Calculations on AlAuO8Se2 (C2/m, #12) with r2SCAN yield a static dielectric constant κ of 5.7.
With HSE06, we obtain for Ba5Cu7K7O12 (Cm, #8) a heat of formation of -1.51 eV atom⁻¹.
With revPBE, we obtain for BrFeO5Te2 (P2_1/c, #14) (remark: it relaxed far from the starting structure) a theoretical energy gap of 1.12 eV.
With a dielectric-dependent hybrid+SOC, we obtain for β-Al1.5In0.25Ga0.25O3/β-AlIn0.5Ga0.5O3 on β-AlIn0.5Ga0.5O3(010) a conduction band offset Ec(β-AlIn0.5Ga0.5O3) − Ec(β-Al1.5In0.25Ga0.25O3) of -0.833 eV, a theoretical band gap of β-Al1.5In0.25Ga0.25O3 of 6.078 eV and a theoretical band gap of β-AlIn0.5Ga0.5O3 of 5.136 eV.
With r2SCAN, we obtain for ordered Hf0.5Ti0.5Nb7 (Cmmm, #65) a plasma frequency ωp of 6.06 eV, a root-mean-square Fermi velocity of 4.22 ×10⁵ m/s, a ρλ of 6.23 ×10⁻¹⁶ Ω m², a minimum unscreened plasma frequency of 5.21 eV, a maximum plasma energy ħω_p of 7.15 eV and a ρλ along the most favorable axis of 4.45 ×10⁻¹⁶ Ω m².
With r2SCAN, we obtain for Co4Fe2MnNb (I4/mmm, #139) a maximum local magnetic moment of 3.47 μB, a saturation magnetization of 1.78 T, a magnitude of the spin polarisation of the Fermi-level density of states of 4 % and an energy by which FM order is favored over the best competing order of 149 meV per magnetic atom.
Calculations on YbTe (Fm-3m) with r2SCAN+D3 yield a heat of formation of -1.85 eV atom⁻¹.
Calculations on CsPu(SO4)2 (R-3) with r2SCAN+U yield an energy above the hull (EAH) of 0.0 meV per atom and a ρ_calc of 4.54 g cm⁻³.
With r2SCAN, we obtain for Co2HfSi (Cmcm) a volume per atom of 13.5 Å³ per atom.
Calculations on Y(HSeO3)(SeO3)·2H2O (P212121) with r2SCAN+rVV10 yield an effective mass of electrons of 5.70 m_e.
With r2SCAN+rVV10 with HSE06 band edges, we obtain for hexagonal GaN (10-10) on top of GdNbO4 (110) (remark: 4f levels left out) a valence band offset Ev(GaN) − Ev(GdNbO4) of 1.53 eV and a conduction band offset Ec(GaN) − Ec(GdNbO4) of -0.46 eV.
Calculations on CoGa3Nb2 (P6_3/mmc, #194) with r2SCAN yield a volume per atom of 14.6 Å³ per atom.
Calculations on LiGaCl4 (P21/c) with r2SCAN yield a static dielectric constant κ of 5.8.
With r2SCAN, we obtain for inverse spinel magnesium gallate (Imma, #74) a F_vib(50 K) of 75 meV per atom, a F_vib(100 K) of 74 meV per atom, a F_vib(200 K) of 68 meV per atom, a F_vib(298 K) of 56 meV per atom, a F_vib(600 K) of -17 meV per atom and a F_vib(1000 K) of -167 meV per atom.
Calculations on MgNi2(SeO3)2Cl2 (C2/m) with r2SCAN+U yield a volume per atom of 14.4 Å³ per atom.
With r2SCAN, we obtain for AgScTi (Cmcm, #63) a volume per atom of 19.0 Å³ per atom.
With r2SCAN+U, we obtain for CrMnO6Y2 (P2_1/c, #14) a largest spin magnetic moment in an atom-centered sphere of 3.33 μB and a min E(other magnetic orders) − min E(altermagnetic orders) of -31 meV per magnetic atom.
With BLYP, we obtain for Ba2FN (R-3m, #166) (ε_biax = +1.6% in the (0001) plane) a volume per atom of 24.9 Å³ per atom.
With r2SCAN+rVV10, we obtain for amorphous Ta71Ti23Ba6 oxide (remark: a learned potential made the glass) a harmonic heat capacity at 500 K of 0.391 J/(g K) and a harmonic heat capacity at 600 K of 0.406 J/(g K).
Calculations on Sr2Ga2Sn3 (Cmcm) with r2SCAN yield a plasma frequency ωp of 3.86 eV, a root-mean-square Fermi velocity of 6.34 ×10⁵ m/s, a ρλ of 22.6 ×10⁻¹⁶ Ω m², a minimum unscreened plasma frequency of 3.25 eV, a maximum plasma energy ħω_p of 4.20 eV and a ρλ along the most favorable axis of 17.7 ×10⁻¹⁶ Ω m².
With r2SCAN+rVV10, we obtain for antifluorite Li2S (Fm-3m) a heat of formation of -1.52 eV atom⁻¹. Experimentally, Li2S (Fm-3m) has a formation enthalpy of -441.4 kJ/mol (298 K).
With r2SCAN+D3(BJ)-ATM, we obtain for Au2Ba2Zn (Immm, #71) (lattice fixed to that of Ba2Rh2Zn) a theoretical energy gap of 0.00 eV.
Calculations on O8Ra2SrV2 (R3m, #160) with r2SCAN+SOC yield a spin splitting of the valence band of 9 meV and a SOC-induced conduction-band spin splitting of 0.00 meV.
Calculations on the (101) Au4V surface (I4/m, #87) (top layer Au, then Au and V) with r2SCAN yield a μ_loc (topmost V atoms) of 2.38 μB.